Simulation summary

| compound | symmetry | theory | remark | result | experiment |
|---|---|---|---|---|---|
| Tl2MoF6 | I4/mmm | r²SCAN+U | the magnetic order is undecided | site magnetic moment (max.) 1.09 μ_B; net magnetization 0.14 T; min(E_non-FM) − EFM -0.3 meV per magnetic atom | - |
| UAsSe | P4/nmm | r²SCAN+rVV10 | the magnetic order is undecided | site magnetic moment (max.) 2.39 μ_B; net magnetization 0.45 T; unsigned degree of spin polarisation at EF 74 %; min(E_non-FM) − EFM 1 meV per magnetic atom | ordered moment = 1.5 μB (ZrSiS type, for U), saturation moment per atom = 0.43 μB (4.2 K, spontaneous moment from easy-axis magnetisation) |